Calculated properties

GeSiTi (space group Fdd2, #43), (100) slab, 6.2-Å-thick slab
functional: GGA-PBE
calculated VBM–CBM gap: 0.0 eV

Al2HgO4 (space group Fd-3m, #227)
functional: G0W0 with spin-orbit coupling
calculated VBM–CBM gap: 3.6 eV

antiperovskite Rb3AuO (space group Pm-3m)
functional: r²SCAN
calculated VBM–CBM gap: 0.3 eV

BeMo3 (space group Pm-3n, #223)
functional: GGA-PBE
calculated VBM–CBM gap: 0.0 eV

Ir2Sn2Ti2Zn (space group I-42d, #122)
functional: HSE
calculated VBM–CBM gap: 1.2 eV

Al3Cu2 (space group P-3m1, #164), (0001) plane strained biaxially by +1%
functional: r²SCAN
calculated VBM–CBM gap: 0.0 eV

Ag2PdCl6 (space group Fm-3m)
functional: HSEsol
calculated VBM–CBM gap: 1.9 eV

AsBr2In3Se2 (space group Imm2, #44)
functional: HSE
calculated VBM–CBM gap: 2.0 eV

O6Pb2WZn (space group Pmn21, #31)
functional: an optimally tuned hybrid with spin-orbit coupling
calculated VBM–CBM gap: 3.8 eV

Mg2CdZn3Se6 (space group P3m1), +1% biaxial strain in the (11-20) plane, other dimensions held
functional: PBE0@PBE
calculated VBM–CBM gap: 2.7 eV

pyrite FeS2 (space group Pa-3, #205)
functional: HSEsol
calculated VBM–CBM gap: 1.8 eV

O8SiSn2Zr (space group Cmm2, #35)
functional: HSE06@PBE
calculated VBM–CBM gap: 3.8 eV

GeSi3O8 (space group P3), at 1.5 GPa
functional: r²SCAN
calculated VBM–CBM gap: 5.5 eV

tetragonal Br6Rb2Te (space group I4/m, #87)
functional: HSE
calculated VBM–CBM gap: 2.5 eV
lab value: Br6Rb2Te (Fm-3m): optical gap 2.07 eV (powder, UV-visible absorption edge)

NiAs-type PdTe
functional: PBE+SOC
calculated VBM–CBM gap: 0.0 eV
lab value: band gap 0 eV (a metal, no gap)

HfTaSe (space group P4/nmm)
functional: r²SCAN+rVV10
calculated VBM–CBM gap: 0.0 eV